First-principles data

Cd$_4$MgSe$_4$S in P1 by r2SCAN -> direction-averaged hole mass m$_h$ (harmonic mean) 0.343 m_0, frequency of the highest optical mode at Γ in the computed cell 326.1 cm^-1, excess enthalpy over a mechanical mixture of I$\bar{4}$ MgCd$_4$S$_5$ and I$\bar{4}$ MgCd$_4$Se$_5$ 0.821 meV/atom
SnMg$_4$GeO$_8$ in F$\bar{4}$3m by PBEsol (remark: doubtful) -> direction-averaged hole mass m$_h$ (harmonic mean) 0.825 m_0
CdGeO$_2$ in Cm by r2SCAN+rVV10 -> direction-averaged hole mass m$_h$ (harmonic mean) 0.811 m_0
CoTeMoO$_6$ in P2$_1$2$_1$2 by r2SCAN (remark: not the ground state) -> direction-averaged hole mass m$_h$ (harmonic mean) 5.872 m_0, maximum spin magnetic moment on a single atom 2.647 μ_B; vs experiment: ordered moment 3.444 μB (single crystal, for Co, 5 K, single-crystal neutron diffraction)
Pb$_4$S$_2$TeSe, sheet by r2SCAN -> direction-averaged hole mass m$_h$ (harmonic mean) 0.423 m_0, alloy formation energy referenced to the corresponding Pb$_2$SSe and Pb$_2$STe sheets 2.350 meV/atom
β-Co$_2$As$_2$O$_7$ in C2/m by optB88-vdW+U (remark: doubtful) -> direction-averaged hole mass m$_h$ (harmonic mean) 1.720 m_0
Pb2Sn2MgTe5 in R3m by PBEsol (remark: doubtful: the gap is so narrow that the bands may be inverted) -> direction-averaged hole mass m$_h$ (harmonic mean) 0.096 m_0
ZrGeO$_4$ in C2/m by PBEsol (remark: doubtful) -> direction-averaged hole mass m$_h$ (harmonic mean) 2.338 m_0
Bi2InTe3SeCl in Cm by MS-PBEl (remark: doubtful) -> direction-averaged hole mass m$_h$ (harmonic mean) 0.333 m_0
HfSr$_6$O$_8$ in Fm$\bar{3}$m by LDA (remark: doubtful) -> direction-averaged hole mass m$_h$ (harmonic mean) 1.264 m_0
Cd5S3Te2 in I-4m2 by LAK -> direction-averaged hole mass m$_h$ (harmonic mean) 0.347 m_0
C$_6$H$_4$BBrO$_2$ in C2/c, under biaxial strain of -1.5% in the (001) plane by rVV10 (remark: doubtful) -> direction-averaged hole mass m$_h$ (harmonic mean) 2.933 m_0
TiScNO$_2$ in I2$_1$2$_1$2$_1$ by r2SCAN -> direction-averaged hole mass m$_h$ (harmonic mean) 0.869 m_0
hexagonal La$_2$O$_3$ in P$\bar{3}$m1 by WC (remark: doubtful) -> direction-averaged hole mass m$_h$ (harmonic mean) 1.533 m_0
TlKRb$_2$Br$_4$ in P2/m by r2SCAN+SOC (remark: doubtful) -> direction-averaged hole mass m$_h$ (harmonic mean) 1.505 m_0
WV$_2$O$_8$ in Cmm2 by PBEsol -> direction-averaged hole mass m$_h$ (harmonic mean) 1.857 m_0
MoLu$_2$O$_6$ in I$\bar{4}$2m by TASK (remark: doubtful) -> direction-averaged hole mass m$_h$ (harmonic mean) 2.062 m_0
CdBeSSe in R3m by mBJ -> direction-averaged hole mass m$_h$ (harmonic mean) 0.518 m_0
Be$_7$HgS$_5$Se$_3$ in P3m1 by vdW-DF2 -> direction-averaged hole mass m$_h$ (harmonic mean) 0.732 m_0, median of the optical transition energies 6.741 eV
SnAuScS$_3$ in Cmcm, fixed YAuSnS$_3$ cell by PBEsol -> direction-averaged hole mass m$_h$ (harmonic mean) 0.308 m_0
AuBa$_2$P in R$\bar{3}$m by TASK (remark: doubtful) -> direction-averaged hole mass m$_h$ (harmonic mean) 1.688 m_0
TiZrRa$_2$O$_6$ in Fm$\bar{3}$m by M11-L (remark: doubtful) -> direction-averaged hole mass m$_h$ (harmonic mean) 1.440 m_0
AuLuBa$_2$O$_6$ in Fm$\bar{3}$m by HLE16 (remark: doubtful) -> direction-averaged hole mass m$_h$ (harmonic mean) 1.801 m_0
Ba2AgSbO6 in I4/m by N12 (remark: doubtful) -> direction-averaged hole mass m$_h$ (harmonic mean) 3.661 m_0